tin(IV) selenide (P1, triclinic) | the learned potential PET-MAD, at its own relaxed structure and not DFT's | MLIP-relaxed volume: 30.46 Å³ per atom | MLIP formation energy (MLIP-relaxed structures): -0.296 eV/atom | ML-potential decomposition energy (negative if stable, all structures relaxed with the same potential): 120 meV/atom [lab value: SnSe2 (P-3m1): volume = 25.73 Å³/atom (diffraction), formation enthalpy = -124.7 kJ/mol (298 K)]
Al₁₃Fe₁₁Ta₂ (P1, triclinic) | the learned potential PET-OMATPES, at its own relaxed structure and not DFT's | MLIP-relaxed volume: 13.48 Å³ per atom | MLIP formation energy (MLIP-relaxed structures): -0.173 eV/atom | ML-potential decomposition energy (negative if stable, all structures relaxed with the same potential): 107 meV/atom
Ag₃O₂Zn (C2/m, monoclinic) | the learned potential PET-MAD, at its own relaxed structure and not DFT's | MLIP-relaxed volume: 15.55 Å³ per atom | MLIP formation energy (MLIP-relaxed structures): -0.497 eV/atom | ML-potential decomposition energy (negative if stable, all structures relaxed with the same potential): 133 meV/atom